With HSE06, we obtain for Ba3Tb2O6 [P4_2/mnm, no. 136] (remark: 4f levels left out) a theoretical E_gap of 4.1 eV. Calculations on ZrCoAs2 [P4/nmm, no. 129] with r2SCAN yield a ρ × λ (worst axis) of 52.9 ×10⁻¹⁶ Ω m². Calculations on C18H10N4O4Zn [P-1] with r²SCAN+rVV10 yield a theoretical E_gap of 2.6 eV. With r²SCAN + SOC, we obtain for C26H26N2O3S [P1] a VB spin splitting of 0.00 meV and a conduction band spin-splitting energy of 0.00 meV. Calculations on Cs2KPdF6 [I4/mmm, no. 139] with HSE06 yield a theoretical minimum direct band gap of 2.93 eV. With HSE06, we obtain for a complex of carbon at a substitutional site and an interstitial lithium atom in Si a magnetic moment (q = +1) of 0 Bohr magnetons. With r2SCAN, we obtain for Ta3ZnN [Cmcm] a total magnetic moment per atom of 0.0 μ_B/atom. With HSE06 + SOC, we obtain for free carriers (electrons) in Sr2OI2 [Ibam, no. 72] a Seebeck coefficient (1e+18 cm⁻³ doping, 900 K) of -574 uV/K, a Seebeck coefficient (1e+19 cm⁻³ doping, 900 K) of -377 uV/K and a Seebeck coefficient (1e+20 cm⁻³ doping, 900 K) of -193 uV/K. Calculations on Sr2Bi2O7 [Imma] with r2SCAN yield a position of the strongest infrared absorption band of 348 cm⁻¹, a band strength A of the most intense IR absorption of 1152 km/mol, a total infrared intensity of 8196 km/mol and a highest polar LO phonon frequency of 645 cm⁻¹. Calculations on Cs2Sc4O7 [Cmc2_1, no. 36] with r²SCAN+rVV10 yield an average volume per atom of 15 Å3/atom. Calculations on substitutional silver on the magnesium site (next to 9 In and 3 Mg) in Mg4In3 [P6_3/m, no. 176] (1/16 substitution) with r2SCAN yield a mean density of states in a window of roughly ±0.4 eV centred on EF of 0.370 states/eV per atom. With PBEsol, we obtain for SrPd2In5 [Immm, no. 71] a lowest zone-center optical phonon frequency (negative if imaginary) of 43.07 cm⁻¹. With r2SCAN, we obtain for CaBiPuO6 [P-31c] an E_above_hull of 83 meV per atom, a crystal binding energy relative to isolated atoms of 5.01 eV atom⁻¹, a volumetric mass density of 7.15 g/cm³ and a formation enthalpy with spin-orbit coupling of -2.286 eV atom⁻¹. Calculations on substitutional bromine on the oxygen site in GdCu2O4 [I4_1/a, no. 88] (1/16 substitution) with PBEsol yield a substitution energy of 3.0 eV. With r²SCAN+rVV10, we obtain for AgRuH2Cl8 [P-1, no. 2] a mean atoms-in-molecules (AIM) charge on Ag of 0.71 e, a mean atoms-in-molecules (AIM) charge on Ru of 1.53 e, a mean atoms-in-molecules (AIM) charge on H of 0.39 e and a mean atoms-in-molecules (AIM) charge on Cl of -0.38 e. Calculations on the (100) surface of Zn6S5Se [C2] (5.7 Å film) with HSE06 yield a theoretical E_gap of 3.3 eV. With r2SCAN, we obtain for ScAgIn [P6_3/mmc, no. 194] an unscreened free-carrier plasma energy ħω_p of 5.04 eV, an unscreened plasma energy (minimum over polarisation directions) of 4.02 eV, a lowest-energy plasmon of 6.55 eV, a quasi-static Q_LSPR (−ε1/ε2) at 633 nm of 0.44, a percentage of solar radiation absorbed by an opaque slab of 44 % and a VLT (10 nm film) of 37 %. With r²SCAN with HSE06 band edges, we obtain for O on Cl's site in Na6CdCl8 [Fm-3m] (site 24e at 0.24 0 0) a (2+/1+) CTL above the VBM of 0.07 eV, a (2+/1+) CTL below the CBM of 5.52 eV, a (1+/0) CTL above the VBM of 1.69 eV, a (1+/0) CTL below the CBM of 3.91 eV, a (0/1-) CTL above the VBM of 2.62 eV and a (0/1-) CTL below the CBM of 2.97 eV. Calculations on NaAc2TaS6 [R-3] with r²SCAN+rVV10 yield an E_above_hull of 47 meV per atom, a crystal binding energy relative to isolated atoms of 5.42 eV atom⁻¹, a volumetric mass density of 5.94 g/cm³ and a formation enthalpy with spin-orbit coupling of -1.856 eV atom⁻¹. Calculations on CaLa2PbO6 [R-3, no. 148] with HSE06+BSE (remark: doubtful) yield a binding energy of the lowest Q = 0 exciton of 0.852 eV, an optical gap (lowest bright exciton) of 4.114 eV, an onset of the high-absorption region (α ≥ 10/μm) of 3.967 eV, a reflectance at 589 nm of 12.76 % and an index of refraction at 589 nm of 2.111. Calculations on W6PtRh [P4/mmm, no. 123] (under 4.5 GPa pressure) with r2SCAN yield a theoretical E_gap of 0.0 eV. Calculations on Rb2HfO3 [Cmcm] with r²SCAN shifted to the HSE06 gap yield a refractive index na at 589 nm of 1.75, a nb(589 nm) of 1.80 and an index of refraction along c at a wavelength of 589 nm of 1.77. Calculations on CaMg2Bi2 [P-3m1, no. 164] with r2SCAN yield an average volume per atom of 30 Å3/atom. When it is measured, the volume is 29.76 Å³/atom (diffraction). Calculations on Sr3PbCl8 [I4/mmm, no. 139] with r2SCAN yield a total magnetic moment per atom of 0.0 μ_B/atom.